Compound & Space group & System & experimental value & Functional & Remark & Result \\
\hline
TiSn9O20 (titanium tin oxide) & C2/m, No. 12 & F_{O} defect, 4i site at (0.06, 0, 0.25) & - & r2SCAN with HSE06 band edges & further charges may be stable & number of unpaired electrons per defect of charge +1 0.00; number of unpaired electrons per defect of charge 0 1 \\
Zr3C2 & C2/m & - & - & DFT (r2SCAN) & - & magnetization M 0.00 μ_B/atom \\
ZnSe(110)/NdGaO3(100), lattice match 2 & - & - & - & r2SCAN+rVV10 with HSE06 band edges & 4f levels left out & valence band offset of the film with respect to the substrate 2.78 eV; conduction band offset of the film with respect to the substrate -0.552 eV \\
W2MoTe6 (tungsten molybdenum telluride) & P3m1, No. 156 & - & - & r2SCAN+rVV10 & - & conduction-band density-of-states effective mass 2.8 m_e; effective conduction band density of states (300 K) 1.2e+20 cm⁻³; energy distance from the lowest conduction band to the next 0.13 eV; m_h* 0.84 m_e; hole density-of-states effective mass 1.5 m_e; N_V (300 K) 4.5e+19 cm⁻³ \\
Rb2CdF4 (rubidium cadmium fluoride) & I4/mmm, No. 139 & - & - & vdW-DF2 & - & frequency of the lowest Γ-point optical mode (negative values denote imaginary frequencies) 42.87 cm⁻¹ \\
Ce2TiO5 (cerium titanium oxide) & Pnma, No. 62 & - & - & r2SCAN+U & - & μ_0M_s 0.19 T \\
Sr3InP3 & Pnma & - & - & r2SCAN+rVV10 & - & root-mean-square displacement of Sr along one axis at 0 K 0.044 Å; root-mean-square displacement of In along one axis at 0 K 0.039 Å; root-mean-square displacement of P along one axis at 0 K 0.053 Å \\
Hf-Ni-Pd-In compound HfNiPdIn & F-43m, No. 216 & - & - & DFT (r2SCAN) & - & average QTAIM charge of Hf 1.65 e; average QTAIM charge of Ni -0.73 e; average QTAIM charge of Pd -1.12 e; average QTAIM charge of In 0.19 e \\
AsRhSb & P2_1/c, No. 14 & Va_{Sb} defect & - & hybrid DFT (HSE06) & - & E(0/-1) - E_VBM 0.39 eV; E_CBM - E(0/-1) 0.20 eV \\
Na2Nb4O11 (sodium niobium oxide) & R-3c, No. 167 & - & - & DFT (r2SCAN) & - & minimum niobium–oxygen bond distance d_min 1.96 Å; minimum sodium–oxygen bond distance d_min 2.45 Å \\
MgNi2O4 (magnesium nickel oxide) & I4_1/amd, No. 141 & T = 300 K & - & r2SCAN+U & - & phonon frequency below which 50% of the heat is carried for a grain size of 100 nm 119 cm⁻¹; phonon frequency below which 90% of the heat is carried for a grain size of 100 nm 345 cm⁻¹ \\
BrI3Sn & P2_1, No. 4 & at 1 GPa & - & DFT (LDA) & - & volume 37.2 Å3/atom \\
BaPb3O4 (barium lead oxide) & I4mm, No. 107 & - & - & DFT (r2SCAN) & doubtful: it relaxed to a cell whose proportions differ from the given one's by over 8% & hole effective mass m_h* harmonically averaged over directions 2.267 m_e \\
TaNbRh6 & P4/mmm & -3% biaxial strain in the (001) plane & - & PET-OMAD-S (machine-learned potential) & - & strain energy per atom 36.69 meV per atom; mean in-plane stress (negative in compression) -14.68 GPa \\
Mn4CuGa2 & I4/mmm & (103) surface & - & DFT (r2SCAN) & - & surface formation energy 1.47 J/m² \\
B3Si & Imma, No. 74 & Pd_{B} defect (site 2 of 4), on 1 of 24 sublattice sites & undoped B3Si (Imma): band gap = 2.0 eV (diffuse reflectance) & r2SCAN+rVV10 & - & computed widest gap in the density of states around E_F 0.308 eV; computed HOMO-LUMO gap 0.000 eV \\
amorphous 33.3Al2O3–46.7ZrO2–20BaO (mol%) & - & - & - & r2SCAN with HSE06's shift & a learned potential made the glass & computed optical band gap (Tauc) 5.463 eV; n (λ = 633 nm) 1.887 \\
Se2TeZr & P2_1/m, No. 11 & - & - & hybrid DFT (HSE06) & - & computed minimum direct band gap 0.50 eV; bandgap calculated with spin–orbit coupling (SOC) 0.29 eV; computed min. direct gap (incl. SOC) 0.51 eV \\
Ag-Zn-Al compound Ag6Zn3Al2 & R-3m, No. 166 & - & - & DFT (r2SCAN) & - & electric field gradient V_zz at Al -0.56 ×10²¹ V/m²; EFG asymmetry (Al) 0.00; Al NQCC (absolute value) 1.99 MHz; highest Al NQR frequency 0.597 MHz \\
SrZn2P2 & P-3m1 & (10-11) surface, ending in Zn over P, from the bulk band edges & - & DFT (r2SCAN) & - & surface EA 2.60 eV \\
ScAu2Al & Fm-3m & - & - & DFT (r2SCAN) & - & work of adhesion at the interface with Cu(111) calculated with the r2SCAN functional 2.45 J/m² \\
V-Co-Pt compound V3Co3Pt2 & Pmmm, No. 47 & - & - & r2SCAN+SOC & - & spin part of the magnetisation 0.26 T \\
Hf2CuSi3 (hafnium copper silicide) & Pnma, No. 62 & - & - & DFT (r2SCAN) & - & ΔE_f -0.46 eV atom⁻¹ \\
Sc-Ni-In compound Sc8Ni2In & C2/m, No. 12 & - & - & DFT (r2SCAN) & - & mean Sc Bader volume 15.7 Å³; mean Ni Bader volume 34.6 Å³; mean In Bader volume 43.9 Å³ \\
Zr-Nb compound Zr4Nb3 & I4/mmm, No. 139 & in the Ta4Nb3 lattice & - & PET-OMat-S (machine-learned potential) & - & frequency of the lowest Γ-point optical mode (negative values denote imaginary frequencies) 47.52 cm⁻¹ \\
Br3NbO & P-42_1m, No. 113 & - & - & r2SCAN+rVV10 & - & computed minimum direct band gap 2.23 eV \\
TiNbSnC (titanium niobium tin carbide) & P6_3mc, No. 186 & - & - & DFT (r2SCAN) & - & volume 15.3 Å3/atom \\
Fe5Ni4 & I4/mmm & - & - & DFT (PBEsol) & - & ħω_p (majority spin) 4.9 eV; majority-spin DOS at E_F 0.16 per eV per atom; λ_ep for majority-spin carriers 0.078; transport EPC parameter in the majority spin channel 0.075; spin-resolved plasma frequency (minority channel) 2.0 eV; minority-spin DOS at E_F 0.81 per eV per atom \\
K3GdCl6 (potassium gadolinium chloride) & R-3, No. 148 & - & - & r2SCAN+rVV10 & - & conduction-band density-of-states effective mass 28 m_e; effective conduction band density of states (300 K) 3.7e+21 cm⁻³; energy offset of the next same-spin conduction band 0.06 eV; separation between the spin-up and spin-down conduction band minima 1.19 eV; m_h* 4.4 m_e; hole density-of-states effective mass 2.6 m_e \\
Mg(10-10) covered by MgPd(110), lattice match 4 & - & - & - & r2SCAN+rVV10 & - & ideal work of separation 1.83 J/m²; minimum distance across the interface d_min 2.52 Å; ΔΦ (film relative to the substrate) 0.577 eV \\
AlCsO8S2 & P-3m1, No. 164 & - & - & DFT (r2SCAN) & - & energy separation between the two highest valence bands 0.00 eV \\
RaFe2Se4 & I4/m & - & - & r2SCAN+rVV10 & without LO-TO splitting & maximum zone-center phonon frequency (no LO-TO splitting) 317 cm⁻¹ \\